Simulation summary

3R-MoS₂ [R3m], uniaxial strain ∥ [0001]: +3% by r2SCAN+rVV10 -> average volume per atom 18.5 Å³ per atom [measured: unstrained MoS2 (R3m): volume = 17.73 Å³/atom (diffraction)]
palladium telluride (Pd₅Te₂) [C2/c] by r2SCAN -> bare plasma frequency ω_pl 3.22 eV, square root of the mean-square Fermi velocity 3.68 ×10⁵ m/s, ρλ 18.7 ×10⁻¹⁶ Ω m², minimum unscreened plasma frequency 2.72 eV, max. plasma freq. 3.63 eV, best-axis ρλ 14.9 ×10⁻¹⁶ Ω m²
SrBaSi₈O₁₈ [P312] by rigid-ion Morse (force field) -> isotropic shear modulus μ (Hill approximation) 37.24 GPa, Young's modulus E in the Hill approximation 101.5 GPa, largest normal-mode wavenumber at the simulation cell's Brillouin-zone center 1051 cm-1, mixing energy relative to BaSi₄O₉ and SrSi₄O₉ in the P6̄c2 structure 0.715 meV/atom, Poisson's ratio (Hill) 0.362, longitudinal wave velocity of the polycrystalline aggregate 7.108 km s⁻¹
cubic HfN (100)/trigonal MgBr₂ (0001) interface by r2SCAN+rVV10 (remark: this method failed a lab check: work of separation) -> W_sep 0.40 J/m^2
thallium cerium nickel fluoride (TlCeNiF₆) [P3̄1c] by r2SCAN+U -> average volume per atom 18.8 Å³ per atom
magnesium zinc sulfide (MgZnS₂) [I4̄2d], neutral Mg on the Zn site (Mg_Zn), simulation box of 32 atoms by HSE06 -> calculated width of the largest electronic gap close to E_F 4.034 eV, calculated HOMO-LUMO gap 4.034 eV
K2MoCl4F2 [P-1] by r2SCAN+U -> electron DOS effective mass 9.2 mₑ, N_C (300 K) 7e+20 cm^-3, energy of the next same-spin conduction band above the lowest conduction band 1.10 eV, hole effective mass m_h* 26 mₑ, m_dh* 13 mₑ, effective density of states in the valence band at 300 K 1.2e+21 cm^-3
barium neodymium indium oxide (BaNd₂In₂O₇) [P4₂/mnm] by r2SCAN -> vibrational Helmholtz energy A_vib at 50 K 51 meV/atom, vibrational Helmholtz energy A_vib at 100 K 48 meV/atom, vibrational Helmholtz energy A_vib at 200 K 35 meV/atom, vibrational Helmholtz energy A_vib at 298 K 13 meV/atom, vibrational Helmholtz energy A_vib at 600 K -93 meV/atom, vibrational Helmholtz energy A_vib at 1000 K -291 meV/atom
Mg6Pt5Ga [Immm] by r2SCAN -> bandgap calculated with spin–orbit coupling (SOC) 0.00 eV
Mg2Ga9Al [P4/mmm] by r2SCAN -> CIE 1976 lightness 96, colour parameter a* 0.00, CIE 1976 b* coordinate 0.00, CIELAB chroma C* 0.00
barium strontium arsenide (BaSrAs₂) [P6̄2m] by r2SCAN+rVV10 -> rms vibrational amplitude of barium in the c direction at 298 K 0.107 Å, u_rms,⊥c(Ba, 298 K) 0.102 Å, rms vibrational amplitude of strontium in the c direction at 298 K 0.109 Å, u_rms,⊥c(Sr, 298 K) 0.109 Å, rms vibrational amplitude of arsenic in the c direction at 298 K 0.104 Å, u_rms,⊥c(As, 298 K) 0.114 Å
tin oxide (Sn₃O₄) [P2₁/c], +2% [001] uniaxial strain, lateral dimensions fixed by rVV10 -> lowest optical-branch frequency at the BZ center (negative for an imaginary mode) 69.47 cm-1
Sr3Ir2Zn3 [Cmcm] by r2SCAN -> CIE 1976 lightness 78, colour parameter a* -2, CIE 1976 b* coordinate 0.00, CIELAB chroma C* 2
thallium palladium sulfide (TlPd₂S₃) [P3̄m1] by r2SCAN shifted to the HSE06 gap -> refractive index n (λ → ∞) 3.88, clamped-ion dielectric permittivity ε(∞) 15.0, index of refraction at 589 nm 3.45, zero-frequency electronic birefringence Δn(0) 0.075, birefringence at a wavelength of 589 nm 0.919, photon energy at which the direct absorption coefficient reaches 1 μm⁻¹ 1.11 eV
plutonium boride (PuB₆) [P4/mmm] by r2SCAN -> magnetic moment per atom 0.00 μ_B/atom
HfP2Se6 [R3], at 300 K by r2SCAN+rVV10 -> a-axis lattice thermal conductivity of a single 100 nm grain 2.1 W m⁻¹ K⁻¹, intragrain lattice thermal conductivity along b for a grain size of 100 nm 2.1 W m⁻¹ K⁻¹, lattice thermal conductivity along the c axis within a single 100 nm grain 0.51 W m⁻¹ K⁻¹
SrCa4O5 [C2/m] by r2SCAN -> average volume per atom 14.5 Å³ per atom
AlCaSiH [P3m1], at a temperature of 600 K by r2SCAN -> lattice thermal conductivity κ_L 3.7 W m⁻¹ K⁻¹, isotope-pure lattice thermal conductivity (LTC) 3.8 W m⁻¹ K⁻¹, lattice thermal conductivity including grain-boundary scattering (100 nm grains) 3.3 W m⁻¹ K⁻¹, lattice thermal diffusivity α_L 1.8 mm²/s, constant-volume heat capacity 2.11 MJ/(m³ K)
sodium bismuth fluoride (NaBiF₆) [R3̄] by r2SCAN shifted to the HSE06 gap -> photon energy at which the direct absorption coefficient reaches 1 μm⁻¹ 5.57 eV, calculated energy difference ΔE (absorption onset minus band gap) 0.20 eV, photon energy at which the direct absorption coefficient reaches 10 μm⁻¹ 5.78 eV, α_dir(589 nm) 0.00 per μm, photovoltaic efficiency limit of a 0.5 μm film from direct optical transitions 0.0 %
cubic ZrC (100)/orthorhombic Bi₂Al₄O₉ (010) interface by r2SCAN+rVV10 (remark: this method failed a lab check: work of separation) -> W_sep 0.447 J/m^2
Ni₅Ag intermetallic [P4/mmm] by r2SCAN (remark: without LO-TO splitting) -> ω_max(Γ) 286 cm-1
Ag₄GeTe₄ [Cmcm] by r2SCAN+rVV10 -> total DOS at the Fermi energy calculated with SOC 0.05 per eV per atom
Pt₇Sn intermetallic [Fm3̄m] by r2SCAN -> small-sphere absorption in water over the 400–700 nm range 15 μm²/μm³, small-sphere absorption in water over the 700–1350 nm range 3.1 μm²/μm³
cubic Pt (100)/tetragonal Cu₂S (101) interface by r2SCAN+rVV10 -> shortest interfacial contact distance 2.28 Å, interface dipole Δ 0.89 eV